First-principles data

We ran DFT (r2SCAN) on Sn2Sc5Si2 (Cmce, no. 64) and found that its absorption cross section per unit volume of a small sphere in water from 400 to 700 nm is 16 μm²/μm³ and its absorption cross section per unit volume of a small sphere in water from 700 to 1350 nm is 6.6 μm²/μm³.

We ran DFT (r2SCAN) on Mg5ZnSe2Te4 (P3m1) (remark: doubtful: two programs disagree under PBEsol) and found that its length of lattice vector c is 21.66 angstrom.

When WK6As4 (P6_3mc, no. 186) is calculated with r2SCAN+rVV10, the dNN(W–As) is 2.39 angstrom and the dNN(K–As) is 3.30 angstrom.

We ran DFT (r2SCAN) on TiRb2Br4Cl2 (I4/mmm, no. 139) and found that its static relative permittivity is 8.0.

When Co5Mo (P-62m, no. 189) is calculated with DFT (r2SCAN), the average volume of molybdenum atoms by Bader partitioning is 13.1 Å^3 and the average volume of cobalt atoms by Bader partitioning is 11.0 Å^3.

We ran DFT (r2SCAN) on alpha-tungsten carbide and found that its bulk modulus B is 404 GPa. Experiment gives it a bulk modulus of 384 GPa (WC type).

We ran DFT (r2SCAN) on AuAgSe4 (P2/c, no. 13) and found that its B/G is 2.07, its speed of longitudinal sound waves is 2.92 km s⁻¹, its shear wave velocity is 1.58 km s⁻¹, its Debye velocity is 1.76 km s⁻¹, its Debye characteristic temperature is 182 K and its κL,min is 0.41 W m-1 K-1.

We ran r2SCAN with HSE06 band edges on Pb on Bi's site in LuBi(BO3)2 (R-3) and found that its no. of unpaired electrons for defect charge +1 is 0.00, its no. of unpaired electrons for defect charge 0 is 1 and its no. of unpaired electrons for defect charge -1 is 0.00.

We ran r2SCAN+rVV10 on columbite-type MgNb2O6(100)/monoclinic Ta2O5(100) and found that its work of separation is 1.64 J/m², its smallest cross-interface atomic separation is 2.04 angstrom and its potential step due to the interface dipole is -2.21 eV.

When Rh2CoFe (I-4m2, no. 119) is calculated with DFT (r2SCAN), the Fe 3d PDOS at EF (states/eV/Fe atom) is 0.53, the Co 3d PDOS at EF (states/eV/Co atom) is 0.65 and the Rh 4d PDOS at EF (states/eV/Rh atom) is 0.68.

When Sr3Au6Ge2Si (P-3m1) is calculated with DFT (r2SCAN), the principal EFG component Vzz at the Ge site is -8.29 ×10²¹ V/m², the EFG asymmetry (Ge) is 0.00, the magnitude of CQ(Ge) is 39.3 MHz, the position of the highest-frequency peak in the germanium NQR spectrum is 6.54 MHz, the principal EFG component Vzz at the Si site is 1.93 ×10²¹ V/m² and the EFG asymmetry (Si) is 0.00.

When Pd9ScTe2 (P4/mmm, no. 123) is calculated with DFT (r2SCAN), the absorption cross section per unit volume of a small sphere in water from 400 to 700 nm is 15 μm²/μm³ and the absorption cross section per unit volume of a small sphere in water from 700 to 1350 nm is 5.4 μm²/μm³.

We ran r2SCAN+rVV10 on Bi5ZnSr2 (I4mm, no. 107) and found that its ρλ product along the least favorable axis is 21.9 ×10⁻¹⁶ Ω m².

We ran r2SCAN+rVV10 on tetragonal MoB(001)/tetragonal ZnF2(100) (remark: this method failed a lab check: work of separation) and found that its work of separation is 1.12 J/m².

When Co4PtPdFe4Mn2 (C2/m, no. 12) is calculated with DFT-PBEsol, the total magnetic moment per atom is 2.16 μB/atom.

When La8Sb5As (I-4) is calculated with r2SCAN+rVV10, the DOS at the Fermi level is 1.11 per eV per atom.

When Bi2Sc3 (R-3m, no. 166) is calculated with PET-OMAD-S (machine-learned potential), the E_f is -0.53 eV/atom.

When Zn2RuZr3 (P4/mmm, no. 123) is calculated with DFT-PBEsol, the E_f is -0.40 eV/atom.

When Al2InB2N5 (Imm2, no. 44) is calculated with DFT-PBEsol, the lowest optical-branch frequency at the BZ center (negative for an imaginary mode) is 134.4 cm⁻¹.

When CeCrN2 (P21/c) is calculated with DFT (r2SCAN), the shear modulus is 110 GPa and the modulus of elasticity is 277 GPa.

We ran DFT (r2SCAN) on MgCaSr2(101) surface (P4mm, no. 99) (top layer Mg, then Sr) and found that its vacuum work function is 2.99 eV.

We ran r2SCAN+rVV10 on TiLiKI6 (P312, no. 149) and found that its EFG asymmetry (Ti) is 0.00, its magnitude of CQ(Ti) is 1.37 MHz, its position of the highest-frequency peak in the titanium NQR spectrum is 0.293 MHz, its principal EFG component Vzz at the I site is 31.0 ×10²¹ V/m², its EFG asymmetry (I) is 0.02 and its magnitude of CQ(I) is 515 MHz.

We ran r2SCAN+U on Li5VP2O8F2 (P2_1/c, no. 14) and found that its total magnetic moment per atom is 0.00 μB/atom.

We ran r2SCAN with spin–orbit coupling on holes in BiInS3 (P21/m) (remark: The undoped crystal's own electrons and holes change the coefficient by 10 μV/K or more up to 10¹⁸ per cm³ at 900 K, and the second set's often at heavier doping and lower temperature too. Those values hang on the gap, and on giving electrons and holes the same relaxation time. r2SCAN usually makes a gap too narrow. HSE06 gives these bands a gap of 1.39 eV) and found that its Seebeck coefficient at 900 K and a carrier concentration of 1e+18 cm⁻³ is 641 uV/K, its Seebeck coefficient at 900 K and a carrier concentration of 1e+19 cm⁻³ is 563 uV/K, its Seebeck coefficient at 900 K and a carrier concentration of 1e+20 cm⁻³ is 367 uV/K and its Seebeck coefficient at 900 K and a carrier concentration of 1e+21 cm⁻³ is 171 uV/K.

When MgMnV2O6 (C2/c) is calculated with r2SCAN+U, the average Mg Bader charge is 1.77 e, the average Mn Bader charge is 1.62 e, the average V Bader charge is 2.10 e and the average O Bader charge is -1.26 e.

We ran DFT (r2SCAN) on Re5Dy12C15 (P-62m, no. 189) and found that its Dy 5d PDOS at EF (states/eV/Dy atom) is 0.40, its Re 5d PDOS at EF (states/eV/Re atom) is 0.34 and its C 2p PDOS at EF (states/eV/C atom) is 0.10.

When MoRb2O2F4 (Ama2, no. 40) is calculated with DFT (r2SCAN), the magnitude of CQ(O) is 3.57 MHz and the position of the highest-frequency peak in the oxygen NQR spectrum is 1.06 MHz.

We ran r2SCAN with spin–orbit coupling on CB electrons in HfBaSi3O9 (P-6c2, no. 188) and found that its (PF/τ)_max (300 K) is 8.8 ×10¹⁰ W/(m K² s), its (PF/τ)_max (600 K) is 19 ×10¹⁰ W/(m K² s) and its (PF/τ)_max (900 K) is 30 ×10¹⁰ W/(m K² s).

We ran r2SCANh on Cu2CoSiO5 (C2/m) and found that its calculated energy gap is 2.46 eV.

When Mg2Si (magnesium silicide) (Fm-3m, no. 225) (under uniaxial strain of -2.4% in the [001] direction) is calculated with PET-MAD-S 1.6 (machine-learned potential), the volume per atom is 20.8 Å3/atom. When unstrained Mg2Si (Fm-3m) is measured, the volume is 21.34 Å³/atom (diffraction).

When a fluorine-for-oxygen substitution in Zn2SrO3 (Immm, no. 71) (Wyckoff 2c, x = 0.5, y = 0.5, z = 0, in the chemical potential limit that most favors the defect) is calculated with r2SCAN with HSE06 band edges, the formation energy (EF = Eg/2) is 0.21 eV.

When Cd4ScZr3 (I4mm, no. 107) is calculated with rVV10, the E_f is -0.14 eV/atom.